Compound & Space group & System & expt. & Theory & Volume [Å³ per atom] \\
\hline
NpNa₂Se₃ & C2/m, monoclinic & - & - & r²SCAN+rVV10 & 25.6 \\
Tl₂GaTiAs₃O₁₂ & P2₁3, cubic & - & - & r²SCAN & 13.9 \\
FrN4 & P6/mmm & - & - & r²SCAN+rVV10 & 20.9 \\
PdCoSc₃ & Fmmm, orthorhombic & - & - & r²SCAN & 18.4 \\
Ba₇SiO₁₃B₃Br & P6₃mc, hexagonal & - & volume 16.14 Å³/atom (296 K, diffraction) & r²SCAN & 16.4 \\
Sr4AgAu2Bi & R-3m & - & - & PET-OMat-S (machine-learned potential) & 31.4 \\
AlInAu₂Te₄ & I4̄, tetragonal & - & - & r²SCAN+rVV10 & 31.1 \\
AuSnSb & F-43m & - & - & revTPSS & 25.5 \\
orthorhombic BaBr₂ & - & - & volume 33.90 Å³/atom (diffraction) & BEEF-vdW & 36.4 \\
Sc4MgAgIn2 & R-3m & - & - & r²SCAN & 21.8 \\
InPd & Pm3̄m, cubic & +1.2% biaxial strain in the (110) plane & - & LDA & 17.1 \\
CdCaAsH & P6₃mc, hexagonal & +0.5% uniaxial strain along [11-20] & - & MACE-MPA-0 (machine-learned potential) & 20.7 \\
Ag₅F & Cm, monoclinic & - & - & r²SCAN & 16.4 \\
Fe₅VZr₂B₂ & P4/mbm, tetragonal & - & - & r²SCAN & 11.8 \\
Al₆P₂AsSb₃ & P3m1, trigonal & - & - & PET-OMat-S (machine-learned potential) & 25.8 \\
Ga₂Yb₆As₂Se₅ & R3̄m, rhombohedral & - & - & r²SCAN+rVV10 & 23.5 \\
InTi₂S & R3m, rhombohedral & - & - & HSEsol & 16.9 \\
Pa₃LiO₈ & Pm3̄m, cubic & - & - & HSE06 & 12.4 \\
Zn₂Cd₃MgS₆ & Cm, monoclinic & - & - & HSE06 & 23.1 \\
MnGe & P63/mmc & - & - & r²SCAN & 16.3 \\
KCsPF₆ & P3m1, trigonal & - & - & HSE06 & 19.5 \\
KAg2BiCl6 & R-3 & - & - & PET-MAD-S 1.6 (machine-learned potential) & 31.0 \\
Rb₂H₂SSe & Pm, monoclinic & - & - & optB88-vdW & 27.0 \\
ZrPbSr₂O₆ & P2₁/c, monoclinic & - & - & r²SCAN & 14.3 \\